{"compound": "C1 Cr2 Np1 Si2", "space_group": "P4/mmm", "method": "r²SCAN", "energy above hull [meV/atom]": 0.0, "cohesive energy [eV/atom]": 5.11, "states at Fermi level [per eV per atom]": 0.35, "unenhanced Sommerfeld coefficient [mJ/(mol K²)]": 4.98, "density [g/cm³]": 8.03, "formation energy with spin-orbit coupling [eV/atom]": -0.382}
{"compound": "Nb1 O12 Sr4 Ti3", "space_group": "Im-3m", "method": "r2SCAN+U", "energy above hull [meV/atom]": 4, "states at Fermi level [per eV per atom]": 0.21, "unenhanced Sommerfeld coefficient [mJ/(mol K²)]": 9.8, "density [g/cm³]": 5.27}
{"compound": "LiAg2CuCl6", "space_group": "P1", "method": "r²SCAN", "energy above hull [meV/atom]": 42, "cohesive energy [eV/atom]": 2.80, "states at Fermi level [per eV per atom]": 0.08, "unenhanced Sommerfeld coefficient [mJ/(mol K²)]": 2.0, "density [g/cm³]": 3.78}
{"compound": "As1 Br2 La2", "space_group": "P-3m1", "method": "r2SCAN+rVV10", "energy above hull [meV/atom]": 0.0, "cohesive energy [eV/atom]": 4.95, "states at Fermi level [per eV per atom]": 0.34, "unenhanced Sommerfeld coefficient [mJ/(mol K²)]": 3.95, "density [g/cm³]": 5.26}
{"compound": "Mg4PtSn3", "space_group": "P4/mmm", "method": "r²SCAN", "energy above hull [meV/atom]": 137, "cohesive energy [eV/atom]": 3.07, "states at Fermi level [per eV per atom]": 0.38, "unenhanced Sommerfeld coefficient [mJ/(mol K²)]": 7.20, "density [g/cm³]": 6.31, "formation energy with spin-orbit coupling [eV/atom]": -0.272}
{"compound": "Fe3Zn4", "space_group": "I4/mmm", "method": "r²SCAN", "energy above hull [meV/atom]": 30, "cohesive energy [eV/atom]": 2.84, "states at Fermi level [per eV per atom]": 0.33, "unenhanced Sommerfeld coefficient [mJ/(mol K²)]": 5.39, "density [g/cm³]": 7.89}
{"compound": "Cu2 Ga2 La1 Sc1", "space_group": "P-3m1", "method": "r²SCAN", "energy above hull [meV/atom]": 0.0, "cohesive energy [eV/atom]": 4.13, "states at Fermi level [per eV per atom]": 0.45, "unenhanced Sommerfeld coefficient [mJ/(mol K²)]": 6.36, "density [g/cm³]": 6.47}
{"compound": "ScTi2Al5", "space_group": "I4/mmm", "method": "r²SCAN", "energy above hull [meV/atom]": 22, "cohesive energy [eV/atom]": 4.38, "states at Fermi level [per eV per atom]": 0.54, "unenhanced Sommerfeld coefficient [mJ/(mol K²)]": 10.24, "density [g/cm³]": 3.44}
{"compound": "Y2IrGa", "space_group": "P4/mmm", "method": "r²SCAN", "energy above hull [meV/atom]": 108, "cohesive energy [eV/atom]": 5.30, "states at Fermi level [per eV per atom]": 0.43, "unenhanced Sommerfeld coefficient [mJ/(mol K²)]": 4.08, "density [g/cm³]": 8.63, "formation energy with spin-orbit coupling [eV/atom]": -0.737}
{"compound": "Al2 Ca1 Ga2 Sc1", "space_group": "P-3m1", "method": "r²SCAN", "energy above hull [meV/atom]": 90, "cohesive energy [eV/atom]": 3.64, "states at Fermi level [per eV per atom]": 0.49, "unenhanced Sommerfeld coefficient [mJ/(mol K²)]": 7.02, "density [g/cm³]": 3.84}
{"compound": "Al1 Ge1 La1", "space_group": "P63/mmc", "lab value": "Al1 Ge1 La1 (I41md): Sommerfeld coefficient 0.93 mJ/(mol K²) (below 10 K, from the heat capacity, on a single crystal)", "method": "r²SCAN", "energy above hull [meV/atom]": 21, "cohesive energy [eV/atom]": 4.58, "states at Fermi level [per eV per atom]": 0.25, "unenhanced Sommerfeld coefficient [mJ/(mol K²)]": 1.77, "density [g/cm³]": 5.57}
{"compound": "Ba3 N6 Th2 U1", "space_group": "C2/m", "method": "r²SCAN", "energy above hull [meV/atom]": 0.0, "cohesive energy [eV/atom]": 5.76, "states at Fermi level [per eV per atom]": 0.21, "unenhanced Sommerfeld coefficient [mJ/(mol K²)]": 6.0, "density [g/cm³]": 8.73, "formation energy with spin-orbit coupling [eV/atom]": -1.427}
{"compound": "Ir1 Nb1 Ni1", "space_group": "P63/mmc", "method": "r²SCAN", "energy above hull [meV/atom]": 39, "cohesive energy [eV/atom]": 6.52, "states at Fermi level [per eV per atom]": 0.21, "unenhanced Sommerfeld coefficient [mJ/(mol K²)]": 1.50, "density [g/cm³]": 13.59, "formation energy with spin-orbit coupling [eV/atom]": -0.449}
{"compound": "Cu1 Ni1 Ta1", "space_group": "P-6m2", "method": "r²SCAN", "energy above hull [meV/atom]": 95, "cohesive energy [eV/atom]": 5.60, "states at Fermi level [per eV per atom]": 0.66, "unenhanced Sommerfeld coefficient [mJ/(mol K²)]": 4.68, "density [g/cm³]": 12.8, "formation energy with spin-orbit coupling [eV/atom]": -0.094}
{"compound": "Ba4In3Si", "space_group": "Pmm2", "method": "r²SCAN", "energy above hull [meV/atom]": 39, "cohesive energy [eV/atom]": 3.03, "states at Fermi level [per eV per atom]": 0.24, "unenhanced Sommerfeld coefficient [mJ/(mol K²)]": 4.48, "density [g/cm³]": 4.86}
{"compound": "Zr2FeIn", "space_group": "P4/mmm", "method": "r²SCAN", "energy above hull [meV/atom]": 86, "cohesive energy [eV/atom]": 4.84, "states at Fermi level [per eV per atom]": 0.42, "unenhanced Sommerfeld coefficient [mJ/(mol K²)]": 3.96, "density [g/cm³]": 7.51}
{"compound": "DyRu2Zn20", "space_group": "Fd-3m", "method": "r²SCAN", "energy above hull [meV/atom]": 7, "states at Fermi level [per eV per atom]": 0.30, "unenhanced Sommerfeld coefficient [mJ/(mol K²)]": 16.3, "density [g/cm³]": 8.00}
{"compound": "La2 Ni4 Zn5", "space_group": "Fmmm", "method": "r²SCAN", "energy above hull [meV/atom]": 51, "cohesive energy [eV/atom]": 3.40, "states at Fermi level [per eV per atom]": 0.51, "unenhanced Sommerfeld coefficient [mJ/(mol K²)]": 13.1, "density [g/cm³]": 7.56}
{"compound": "Al2 Ba1", "space_group": "C2/m", "method": "r²SCAN", "energy above hull [meV/atom]": 8, "cohesive energy [eV/atom]": 3.36, "states at Fermi level [per eV per atom]": 0.48, "unenhanced Sommerfeld coefficient [mJ/(mol K²)]": 3.42, "density [g/cm³]": 3.63}
{"compound": "Al1 Ba1 Mg1 Pt2", "space_group": "I-4m2", "method": "r²SCAN", "energy above hull [meV/atom]": 23, "cohesive energy [eV/atom]": 4.64, "states at Fermi level [per eV per atom]": 0.43, "unenhanced Sommerfeld coefficient [mJ/(mol K²)]": 5.10, "density [g/cm³]": 8.84, "formation energy with spin-orbit coupling [eV/atom]": -0.869}
{"compound": "Mn6 Si6 Zr1", "space_group": "P6/mmm", "method": "r²SCAN", "energy above hull [meV/atom]": 3, "cohesive energy [eV/atom]": 4.52, "states at Fermi level [per eV per atom]": 0.23, "unenhanced Sommerfeld coefficient [mJ/(mol K²)]": 7.0, "density [g/cm³]": 5.80}
{"compound": "Cu2 O24 P6 Sb1 V3", "space_group": "P1", "method": "r2SCAN+U", "energy above hull [meV/atom]": 27, "states at Fermi level [per eV per atom]": 0.28, "unenhanced Sommerfeld coefficient [mJ/(mol K²)]": 23.8, "density [g/cm³]": 3.61, "formation energy with spin-orbit coupling [eV/atom]": -2.239}
{"compound": "Ca1 Mg1 Zn17", "space_group": "R3m", "method": "r²SCAN", "energy above hull [meV/atom]": 57, "cohesive energy [eV/atom]": 1.63, "states at Fermi level [per eV per atom]": 0.27, "unenhanced Sommerfeld coefficient [mJ/(mol K²)]": 12.3, "density [g/cm³]": 6.63}
{"compound": "Mg3ZrPt2", "space_group": "Pmc21", "method": "r²SCAN", "energy above hull [meV/atom]": 37, "cohesive energy [eV/atom]": 4.48, "states at Fermi level [per eV per atom]": 0.50, "unenhanced Sommerfeld coefficient [mJ/(mol K²)]": 7.08, "density [g/cm³]": 8.22, "formation energy with spin-orbit coupling [eV/atom]": -0.763}
{"compound": "Ag1 Au2 Rh1 Sr8", "space_group": "P2/m", "method": "r²SCAN", "energy above hull [meV/atom]": 24, "cohesive energy [eV/atom]": 2.84, "states at Fermi level [per eV per atom]": 0.59, "unenhanced Sommerfeld coefficient [mJ/(mol K²)]": 16.8, "density [g/cm³]": 4.43, "formation energy with spin-orbit coupling [eV/atom]": -0.381}
{"compound": "Au1 Ni4 Pd1", "space_group": "F-43m", "method": "r²SCAN", "energy above hull [meV/atom]": 126, "cohesive energy [eV/atom]": 4.27, "states at Fermi level [per eV per atom]": 0.89, "unenhanced Sommerfeld coefficient [mJ/(mol K²)]": 12.54, "density [g/cm³]": 12.02, "formation energy with spin-orbit coupling [eV/atom]": 0.081}
{"compound": "Cu4 P2 Rb1", "space_group": "R-3m", "method": "r²SCAN", "energy above hull [meV/atom]": 3, "cohesive energy [eV/atom]": 3.55, "states at Fermi level [per eV per atom]": 0.23, "unenhanced Sommerfeld coefficient [mJ/(mol K²)]": 3.78, "density [g/cm³]": 5.53}
{"compound": "Ba1 Rh1 Sn1", "space_group": "P21/c", "method": "r²SCAN", "energy above hull [meV/atom]": 0.0, "cohesive energy [eV/atom]": 4.25, "states at Fermi level [per eV per atom]": 0.51, "unenhanced Sommerfeld coefficient [mJ/(mol K²)]": 3.63, "density [g/cm³]": 6.78, "formation energy with spin-orbit coupling [eV/atom]": -0.675}
{"compound": "Mo2 Ta1 Ti2", "space_group": "R-3m", "method": "r²SCAN", "energy above hull [meV/atom]": 0.0, "cohesive energy [eV/atom]": 5.85, "states at Fermi level [per eV per atom]": 1.10, "unenhanced Sommerfeld coefficient [mJ/(mol K²)]": 12.95, "density [g/cm³]": 9.48, "formation energy with spin-orbit coupling [eV/atom]": -0.137}
{"compound": "Ca3Ni7In2", "space_group": "R-3m", "method": "r²SCAN", "energy above hull [meV/atom]": 98, "cohesive energy [eV/atom]": 3.77, "states at Fermi level [per eV per atom]": 0.77, "unenhanced Sommerfeld coefficient [mJ/(mol K²)]": 21.7, "density [g/cm³]": 6.45}
{"compound": "Au1 Rh6 Ti5", "space_group": "Immm", "method": "r²SCAN", "energy above hull [meV/atom]": 19, "cohesive energy [eV/atom]": 5.74, "states at Fermi level [per eV per atom]": 0.68, "unenhanced Sommerfeld coefficient [mJ/(mol K²)]": 19.2, "density [g/cm³]": 9.84, "formation energy with spin-orbit coupling [eV/atom]": -0.781}
{"compound": "Co2 Np1", "space_group": "R3m", "method": "r²SCAN", "energy above hull [meV/atom]": 2, "cohesive energy [eV/atom]": 4.66, "states at Fermi level [per eV per atom]": 1.23, "unenhanced Sommerfeld coefficient [mJ/(mol K²)]": 8.70, "density [g/cm³]": 13.21, "formation energy with spin-orbit coupling [eV/atom]": -0.055}